Calculated properties

[r²SCAN+rVV10 shifted to the HSE06 gap] CH4LiO3P (space group P21/c): absorption threshold for vertical transitions at α = 1 μm⁻¹ = 7.82 eV, calculated onset energy in excess of the band gap E_g = 0.23 eV, absorption threshold for vertical transitions at α = 10 μm⁻¹ = 9.16 eV, coefficient of direct absorption for 589 nm light = 0.00 per μm, ideal solar cell efficiency for a 0.5 μm thick absorber with direct absorption only = 0.0 %
[MPB, on r²SCAN with the gap of HSE06] monoclinic Na2Cu2HfS4 (space group C2/m, no. 12), gap: HSE06, wavelength: 2000, height: 400: minimum pitch between two waveguides at 2000 nm = 1777 nm
[r2SCAN] tetragonal CoAuZn2 (space group P4/mmm, no. 123): volume per atom = 14 Å3/atom
[r2SCAN] Cu2InGaSe2O2 (space group Fmm2) (remark: without LO-TO splitting): highest Γ-point phonon frequency = 514 cm-1
[HSE06] spinel CdIn2O4 (space group Fd-3m, no. 227), (111) biaxial strain, ε_∥ = +2.4%, ε_⊥ = 0: calculated band gap = 2.3 eV
[r2SCAN] trigonal Hf2Ni3CuGa2 (space group P3m1, no. 156), uniaxially strained by -1.5% along [0001]: DOS near E_F (about ±0.2 eV) = 0.369 states/eV per atom, strain energy = 2.545 meV per atom, uniaxial stress (tension positive) = -3.768 GPa
[r2SCAN] rhombohedral CaGa2SnO6 (space group R3, no. 146): average partial charge on calcium by Bader partitioning = 1.60 e, average partial charge on gallium by Bader partitioning = 1.98 e, average partial charge on tin by Bader partitioning = 2.53 e, average partial charge on oxygen by Bader partitioning = -1.35 e
[r²SCAN+rVV10] C21H15N3O (space group P-1): E_above_hull = 205 meV per atom, energy of cohesion = 5.37 eV/atom, calculated density = 1.45 g cm⁻³
[r2SCAN] HfPt2Cu (space group P4/mmm): E_form = -0.9 eV/atom
[r2SCAN] monoclinic Ag2Au2Zn (space group C2/c, no. 15): ρλ figure of merit along the worst transport axis = 11.5 ×10⁻¹⁶ Ω m²
[r²SCAN+rVV10] tetragonal La5ZnSe4 (space group I4/m, no. 87): interband part of Im ε(ω) at a photon energy of 0.5 eV = 45, interband part of Im ε(ω) at a photon energy of 0.75 eV = 37, interband part of Im ε(ω) at a photon energy of 1 eV = 30, interband part of Im ε(ω) at a photon energy of 1.25 eV = 19, interband part of Im ε(ω) at a photon energy of 1.5 eV = 11, interband part of Im ε(ω) at a photon energy of 2 eV = 5.7
[r2SCAN] pyrochlore Y2Pt2O7: calculated band gap = 1.8 eV
[HSE06] FeOI (space group P2/c): calculated band gap = 1.3 eV
[PET-MAD-S 1.6 (machine-learned potential)] Au3VS2Te2 (space group Cmm2): E_form = -0.3 eV/atom
[r²SCAN with HSE06 band edges] rhombohedral Sc3InS6 (space group R3, no. 146), Mg(Sc), 3a site at x = 0, y = 0, z = 0, growth conditions giving the lowest defect formation energy (remark: further charges may be stable): E_form at the VBM (q = +3) = 0.10 eV, E_form at the VBM (q = +1) = 1.22 eV, E_form at the VBM (q = -1) = 1.44 eV
[HSE06 + SOC] rhombohedral YAg3S3 (space group R-3, no. 148), positive charge carriers (holes): thermopower S with 1e+18 carriers/cm³ at 600 K = 678 μV/K, thermopower S with 1e+19 carriers/cm³ at 600 K = 480 μV/K, thermopower S with 1e+20 carriers/cm³ at 600 K = 290 μV/K, thermopower S with 1e+21 carriers/cm³ at 600 K = 114 μV/K
[r²SCAN+rVV10] triclinic TlBi2Cl7 (space group P-1, no. 2): elastic stiffness C45 = -3.0 GPa, elastic stiffness C46 = 1.9 GPa, elastic stiffness C56 = 0.1 GPa
[r2SCAN] AlB2-type LuB2 (space group P6/mmm) (remark: metallic, and in good metals electrons carry most of the heat): compressional wave velocity = 6.62 km s⁻¹, v_t = 4.35 km s⁻¹, Debye-averaged speed of sound = 4.76 km s⁻¹, Debye temperature T_D = 635 K, minimum lattice thermal conductivity = 1.7 W/mK
[r²SCAN shifted to the HSE06 gap] triclinic Ag5Br2F5 (space group P-1, no. 2): calculated onset energy in excess of the band gap E_g = 0.01 eV, absorption threshold for vertical transitions at α = 10 μm⁻¹ = 0.61 eV, coefficient of direct absorption for 589 nm light = 21 per μm, ideal solar cell efficiency for a 0.5 μm thick absorber with direct absorption only = 17.1 %
[r²SCAN+U] cubic CuNi2O4 (space group Fd-3m, no. 227): net magnetic moment μ = 0.1 μB per atom
[r²SCAN+rVV10] triclinic C12H12CuN2O8 (space group P-1, no. 2): V_zz at the N nucleus = -4.83 ×10²¹ V/m², η_Q(N) = 0.55, magnitude of the N quadrupole coupling constant = 2.39 MHz, highest N NQR frequency = 2.12 MHz, V_zz at the Cu nucleus = -15.1 ×10²¹ V/m², η_Q(Cu) = 0.22
[r2SCAN] orthorhombic Y2Mn3Ge4 (space group Cmce, no. 64): Mn–Ge nearest-neighbor distance = 2.48 Å, Y–Ge nearest-neighbor distance = 3.01 Å
[r²SCAN+rVV10] rhombohedral Sc2Te3 (space group R-3c, no. 167): volume per atom = 30 Å3/atom [measured: Sc2Te3 (Fddd): volume = 29.41 Å³/atom (298 K, diffraction)]
[r²SCAN+U] orthorhombic NiMoO3 (space group Cmcm, no. 63): calculated density = 6.55 g cm⁻³, signed distance to the hull of all other phases (positive above) = 11 meV per atom